DFT results

formula, space group, case, expt., method, remark, magnetic moment per atom [μ_B/atom]
MnAl2Ga, P63/mmc, spins up-up-down-down, -, DFT (r2SCAN), -, 0.00
GeTeS, I212121, -, -, r2SCAN+rVV10, -, 0.00
ZnV2O4(OH)2, Pnma, -, -, r2SCAN+U, the magnetic order is undecided, 0.00
Ba2AgBi, Fm-3m, -, -, r2SCAN+rVV10, -, 0.00
SrMgIrO6, P312, -, -, DFT (r2SCAN), -, 0.11
Cs3KPu2Br9, C2/m, -, -, r2SCAN+rVV10, -, 0.00
Ni2C, Cmmm, -, -, DFT (r2SCAN), -, 0.00
CaAl2S4, R-3m, -, -, r2SCAN+rVV10, -, 0.00
HfZr2VN4, C2, spins alternating (110) planes, -, DFT (PBEsol), -, 0.00
CuAl3Sb2Te2, P-4m2, -, -, hybrid DFT (HSE06), -, 0.00
NaTaN2, P2/c, -, -, DFT (r2SCAN), -, 0.00
Eu2Pd2Ag, C2/c, -, -, PBEsol+U, -, 2.85
Co2Ge3O8(100), C2/m, 9.5 Å thick film, -, HISS, -, 0.46
EuBr2, P4/n, -, -, r2SCAN+rVV10, -, 2.33
Ni2SiTe4, P21/m, -, -, r2SCAN+rVV10, -, 0.00
KTaMoO6, Cc, -, -, hybrid DFT (HSE06), -, 0.00
La2FeAlO6, P4/mmm, -, -, DFT (r2SCAN), -, 0.50
Fe3Pd2Pt2Ni, P4/nmm, 2/2 superlattice, -, HSE12, "doubtful: the cells may be in different spin or electronic states, so their differences needn't come from the stated change", 1.62
Ti3Mn3Ge2Si, P-62m, -, -, DFT (r2SCAN), -, 0.85
K2FeCr2O8·2H2O, P-1, -, -, r2SCAN+U, -, 0.21
CaSbS2F, P4/nmm, -, -, optB86b-vdW, -, 0.00
Ag2FeGeS4, I-42m, -, -, DFT (r2SCAN), -, 0.00
LiCu2F5, Cmcm, -, -, r2SCAN+U, -, 0.00
ordered La3Mg0.5Zn0.5, I4/mmm, -, -, DFT (r2SCAN), -, 0.00
HfVFe, Amm2, -, -, DFT (r2SCAN), -, 0.27
NaNpBr4, Imma, -, -, r2SCAN+rVV10, -, 0.00
Na2Cr2SnS6, C2/m, -, -, DFT (r2SCAN), -, 0.00
ordered Cd0.5Zn0.5S, I-42d, -, -, DFT (r2SCAN), -, 0.00
monoclinic chromium trichloride, -, -, "CrCl3 (R-3): saturation moment per atom = 0.72 μB (in a saturating field, magnetometry)", DFT (PBE), -, 0.75
BaVNiP2, I-4m2, -, -, PBEsol+SOC, -, 0.19
Ti3Mn4AlH, I-4m2, -, -, DFT (r2SCAN), -, 0.00
RuFeP2, P21/m, "+1% (001) biaxial strain, out-of-plane dimension fixed", -, r2SCAN-L, -, 0.10